First-principles data

When a (2 0 -1) slab of dysprosium cobalt germanide Dy<sub>2</sub>CoGe<sub>2</sub> (space group C2/m, monoclinic) (terminated by Dy over DyGe) is calculated with r²SCAN, the γ<sub>surf</sub> is 0.98 J m-2.
When a (1 1 0) slab of cobalt tin sulfide Co<sub>4</sub>SnS<sub>8</sub> (space group F-43m, cubic) (terminated by half a layer of S over Co, half a layer of S and Co<sub>2</sub>SnS<sub>4</sub>, from the bulk band edges) is calculated with HSE06, the VBM depth below vacuum is 6.43 eV.
When the magnesium boride MgB<sub>4</sub> (space group Pnma, orthorhombic) is calculated with r2SCAN with spin–orbit coupling (remark: The undoped crystal's own electrons and holes change the coefficient by 10 μV/K or more up to 10¹⁸ per cm³ at 600 K and up to 10¹⁹ at 900 K, and the second set's often at heavier doping and lower temperature too. Those values hang on the gap, and on giving electrons and holes the same relaxation time. r2SCAN usually makes a gap too narrow. HSE06 gives these bands a gap of 0.67 eV), the electrical conductivity per relaxation time σ/τ of the undoped material at 300 K is 0.00060 ×10¹⁸ per Ω m s, the electrical conductivity per relaxation time σ/τ of the undoped material at 600 K is 0.11 ×10¹⁸ per Ω m s and the electrical conductivity per relaxation time σ/τ of the undoped material at 900 K is 0.78 ×10¹⁸ per Ω m s.
When the Mg-Rh-Ga compound MgRh<sub>5</sub>Ga<sub>4</sub> (space group P4/mmm, tetragonal) is calculated with r²SCAN (remark: metallic, and in good metals electrons carry most of the heat), the Pugh's ductility index (B/G) is 2.09, the compressional wave velocity is 5.57 km s⁻¹, the v<sub>t</sub> is 3.01 km s⁻¹, the v<sub>m</sub> is 3.36 km s⁻¹, the Debye temperature is 417 K and the lower limit of lattice thermal conductivity is 1.1 W/(m·K).
When the magnesium lead tin sulfide MgPb<sub>3</sub>Sn<sub>2</sub>S<sub>6</sub> (space group P3m1, trigonal) (-1.5% (0001) biaxial strain) is calculated with r²SCAN, the out-of-plane strain ε<sub>⊥</sub> for the (0001) orientation is 1.415 %.
We ran PBEsol on a (1 1 0) slab of Ru-Pt-Ni-Al compound RuPt<sub>2</sub>Ni<sub>2</sub>Al<sub>5</sub> (space group P4mm, tetragonal) (8.5-Å-thick slab) and found that its density of states within about 0.2 eV of the Fermi energy is 0.461 states/eV per atom.
When RbKGeSeS2 (space group C2/m) is calculated with r2SCAN+rVV10 shifted to the HSE06 gap, the real part of the refractive index for E ∥ b at 589 nm is 1.96, the n at 589 nm along the indicatrix axis 23° from the crystallographic c axis is 2.09 and the n (λ = 589 nm, E at 14° to a) is 2.13.
When Zr2Se (space group P63/mmc) (+1.5% biaxial strain in the (11-20) plane) is calculated with PET-MAD-S 1.6 (machine-learned potential), the lowest optical-branch frequency at the BZ center (negative for an imaginary mode) is 65.67 1/cm.
We ran r²SCAN on a (11-20) slab of Yb-Sn compound Yb<sub>2</sub>Sn (space group P6<sub>3</sub>/mmc, hexagonal) (terminated by Yb<sub>2</sub>Sn over Yb<sub>2</sub>Sn) and found that its γ<sub>surf</sub> is 0.87 J m-2.
We ran AFQMC on wurtzite ZnO (space group P6<sub>3</sub>mc, hexagonal) and found that its atomisation energy per atom is 3.815 eV atom⁻¹. In the lab, ZnO (P63mc) shows a cohesive energy of 3.76 eV per atom (wurtzite).
We ran HSE06 on the barium strontium chromium oxide Ba<sub>2</sub>SrCr<sub>2</sub>O<sub>8</sub> (space group P1, triclinic) and found that its calculated band gap is 2.32 eV.
We ran r2SCAN+rVV10 with HSE06 band edges on Im-3m Ta (110)/Fm-3m ZrO<sub>2</sub> (110), lattice match 3 (remark: this method failed a lab check: a barrier's change between two metals on one substrate) and found that its n-SBH is 0.941 eV and its p-SBH is 4.05 eV.
We ran r²SCAN on the Hf-Ag-Zn compound HfAgZn<sub>4</sub> (space group P4/mmm, tetragonal) and found that its shear modulus G is 48.2 GPa, its tensile modulus is 126 GPa, its lateral contraction ratio ν is 0.31, its calculated density is 9.68 g/cm^3, its hydrostatic bulk modulus is 109 GPa and its universal elastic anisotropy (A<sub>U</sub>) is 1.7.
When a (1 0 0) slab of lanthanum indium telluride La<sub>4</sub>InTe<sub>3</sub> (space group I4/mmm, tetragonal) (9.6-Å-thick slab) is calculated with HSE12, the calculated band gap is 0.00 eV.
We ran r²SCAN on Zr2AuGa2 (space group C2/m) and found that its real part of the dielectric constant at a wavelength of 633 nm is 1.4 and its imaginary part of the dielectric function at 633 nm is 17.
When α-Si3N4 (space group P31c) (+5.4% shear strain between [0001] and [11-20]) is calculated with r²SCAN, the strain energy is 13.14 meV atom⁻¹ and the stress in shear is 7.484 GPa.
We ran r2SCAN with HSE06 band edges on AlTc deposited on ZrO<sub>2</sub> (remark: a learned potential made the glass; doubtful) and found that its p-SBH is 3.98 eV.
We ran r²SCAN on Ti5RhPt2 (space group P-4m2) and found that its N(E<sub>F</sub>) with SOC is 0.66 per eV per atom and its cohesive energy per atom with spin-orbit coupling (SOC) is 5.67 eV atom⁻¹.
When the barium palladium phosphide BaPdP<sub>2</sub> (space group Cmcm, orthorhombic) is calculated with r²SCAN, the formation energy per atom is -0.88 eV atom⁻¹.
When a (1 3 0) slab of Ca-Cu-Al compound CaCuAl<sub>4</sub> (space group Cmcm, orthorhombic) is calculated with r2SCAN+rVV10, the work function is 4.35 eV.
We ran r2SCAN+U on the sodium copper platinum oxide NaCuPtO<sub>4</sub> (space group C2/m, monoclinic) and found that its EFG tensor eigenvalue V<sub>zz</sub> for Na is -0.37 ×10²¹ V/m², its η<sub>Q</sub>(Na) is 0.87, its Na NQCC (absolute value) is 0.921 MHz and its maximum sodium nuclear quadrupole resonance (NQR) frequency is 0.515 MHz.
We ran r2SCAN+rVV10 on amorphous Si56La36Al8 oxide (remark: a learned potential made the glass; this method failed its lab check; its conductivities tend to be low) and found that its AF thermal conductivity at 300 K is 0.651 W/(m·K) and its α(300 K) is 0.329 mm²/s.
We ran r²SCAN on the strontium calcium palladium arsenide Sr<sub>2</sub>CaPd<sub>3</sub>As<sub>4</sub> (space group P-4m2, tetragonal) and found that its Fermi-level density of states is 0.39 per eV per atom.
We ran PBE+D3 on omeiite (OsAs<sub>2</sub>) and found that its atomic volume is 16.9 A^3/atom. Experiment gives it a volume of 16.82 Å³/atom (diffraction).
When K3MgZn2As3O12 (space group C2) is calculated with r²SCAN, the average electron effective mass is 0.49 m₀.
We ran HSE06 on Zr<sub>2</sub>Si<sub>2</sub>TeSe (space group P4mm, tetragonal) (-1% (110) biaxial strain) (remark: without LO-TO splitting) and found that its ω<sub>max</sub>(Γ) is 352 1/cm.
When the Pd-Pt-Cu compound Pd<sub>2</sub>Pt<sub>2</sub>Cu (space group Immm, orthorhombic) is calculated with r²SCAN, the μ_0M_s is 0.14 T and the spin polarization at the Fermi level is -33 %.
We ran r2SCAN+rVV10 on the V<sub>2</sub>O<sub>5</sub> (001)/Pd (111) interface and found that its interface distance d<sub>int</sub> is 1.93 Å.
We ran r2SCAN+rVV10 on the lanthanum yttrium antimonide LaY<sub>2</sub>Sb<sub>3</sub> (space group P-3m1, trigonal) and found that its bulk modulus B is 63 GPa.
When the tin zirconium oxide Sn<sub>3</sub>ZrO (space group Pm-3m, cubic) is calculated with PBEsol, the formation energy per atom is -0.45 eV atom⁻¹.
When the La-Ni-Pd-Ga compound LaNiPdGa (space group P-3m1, trigonal) is calculated with r²SCAN, the imaginary part of the dielectric constant due to interband transitions at 3 eV is 11 and the imaginary part of the dielectric constant due to interband transitions at 5 eV is 6.5.
We ran r²SCAN on the Mg-Ni-Zn compound MgNi<sub>3</sub>Zn<sub>2</sub> (space group P4/mmm, tetragonal) and found that its imaginary part of the dielectric constant due to interband transitions at 0.5 eV is 26, its imaginary part of the dielectric constant due to interband transitions at 0.75 eV is 37, its imaginary part of the dielectric constant due to interband transitions at 1 eV is 32, its imaginary part of the dielectric constant due to interband transitions at 1.25 eV is 25, its imaginary part of the dielectric constant due to interband transitions at 1.5 eV is 21 and its imaginary part of the dielectric constant due to interband transitions at 2 eV is 13.